First-principles data

According to the Bethe-Salpeter equation (on r²SCAN's bands), monoclinic RbTaO3 (C2/m) (gap: G0W0) has a S_1 exciton binding energy (BSE) of 1.293 eV, an energy offset ΔE of the lowest optically bright exciton from the lowest singlet state of 419 meV, an energy spacing from the lowest singlet exciton (S_1) to the first nondark one of 224 meV, a total oscillator strength per unit volume of the lowest-energy bright exciton of 0.58 per nm³, an oscillator strength of the first bright exciton along its strongest polarization direction of 1.7 per nm³ and an exciton singlet–triplet splitting of 135.7 meV.

According to r²SCAN, LuNiAlSi2 (I-4m2, #119) has a formation energy per atom of -0.6 eV atom⁻¹.

According to PBE0@PBE, BeCdSSe (P3m1) has a theoretical minimum direct band gap of 2.684 eV.

According to r²SCAN, ScNiGa4Si (P4/mmm) has a net spin moment of 0.0 μB per atom.

At the r²SCAN level, TaVC2 (P-3m1) shows a lowest zone-center optical phonon frequency (negative if imaginary) of 128.2 cm-1, a phonon-limited in-plane resistivity ρ_ab at room temperature of 43.03 micro-ohm cm, a ρ_c (phonon-limited, 300 K) of 19.71 micro-ohm cm, an e-ph coupling constant of 0.564 and an electron mean free path (EMFP) at room temperature of 3.545 nm.

At the LDA level, B2O3 (Fdd2, #43) (compare: structure) shows a V_LDA of 9.96 Å³/atom and an energy of formation ΔE_f (DFT-LDA) of -2.615 eV atom⁻¹. In experiments on B2O3 (P3121), the volume is 9.05 Å³/atom (diffraction). In experiments on B2O3 (phase not stated), the formation enthalpy is -1273.5 kJ/mol (298.15 K).

According to r²SCAN, KNi2TeSe (I4mm, #107) has a density of 5.47 g/cc, a decomposition energy ΔE_d (compound minus competing phases) of 29 meV atom⁻¹, a cohesive energy of the solid of 3.54 eV atom⁻¹ and a total DOS at the Fermi energy of 0.44 per eV per atom.

According to PET-OMAD-S (machine-learned potential), Ga3Pt (Pm-3n, #223) has a V/N of 15 Å³/atom.

At the LDA level, YLaN2 (P4/mmm, #123) shows a V/N of 16 Å³/atom.

At the AM05 level, TaSi2C3 (P3m1, #156) (remark: doubtful: it includes the strain energy of another functional's geometry) shows a formation energy per atom of 0.0 eV atom⁻¹.

At the r²SCAN level, BaTi2SnO6 (R3m, #160) shows a density of 5.78 g/cc, a decomposition energy ΔE_d (compound minus competing phases) of 78 meV atom⁻¹ and a cohesive energy of the solid of 6.09 eV atom⁻¹.

According to r²SCAN, Zr2Ni2Sn (P42/mnm) has a shear modulus of 69 GPa and an E-modulus of 179 GPa.

At the phonons alone in PBEsol, at 300 K level, CaNiPF (P4/nmm, #129) shows an electron MFP at room temperature of 4.3 nm.

At the PBE level, ZnTe (F-43m) shows a V/N of 29 Å³/atom. In experiments on it, the volume is 28.22 Å³/atom (diffraction).

At the r²SCAN+rVV10 level, Rb2V2O3S2 (C2/m) shows a density of 3.72 g/cc, a decomposition energy ΔE_d (compound minus competing phases) of 110 meV atom⁻¹, a cohesive energy of the solid of 4.90 eV atom⁻¹ and a total DOS at the Fermi energy of 0.35 per eV per atom.

At the LDA level, Co2PdNiP2 (P-62m, #189) shows a near-Fermi-level density of states (DOS, window half-width ≈ 0.4 eV) of 0.579 states/eV per atom.

According to r²SCAN+U, AlMoO4 (C2/m, #12) has a theoretical energy gap of 1.6 eV.

According to HSE06, Tl3YF6 (Fm-3m, #225) has a net spin moment of 0.0 μB per atom.

According to PBEsol with the coupling to phonons, TlInBi (P6_3/mmc, #194) has a Sommerfeld constant γ of 6.62 mJ/(mol K²).

According to r²SCAN+U, Mn3Fe2SiO8 (R3m, #160) has a density of 4.75 g/cc.

At the r²SCAN level, KRh6Ge4 (P-6m2, #187) shows a density of 9.12 g/cc, a cohesive energy of the solid of 4.92 eV atom⁻¹ and a total DOS at the Fermi energy of 0.474 per eV per atom.

According to G₀W₀@r²SCAN, Tl3VSe4 (I-43m, #217) (start: r²SCAN) has a smallest direct quasiparticle gap from G0W0 on top of r2SCAN of 2.46 eV and a smallest vertical gap minus band gap by single-shot GW on r2SCAN orbitals of 0.00 eV.

At the PET-OMAD, anharmonic (SCPH), at 300 K, on a structure that the potential relaxed and DFT didn't level, Sr2ScAsO6 (Fm-3m) (temperature: 300) shows a V(300 K) from SCPH with an ML potential of 12.11 Å³/atom.

According to VASP (PBEsol with hybrid band edges), beryllium-doped GaAs containing 10 mol% GaP, with a dopant concentration of 10^15.4 cm⁻³, grown at 800 °C and anion share 0.4 has a log₁₀(p/cm⁻³) of 15.41, a log10 of the number of compensating elementary charges per cm³ of 13.1, a log₁₀ of the solute saturation concentration in cm⁻³ of 19.84 and a thermodynamic supersaturation of -1.57 eV.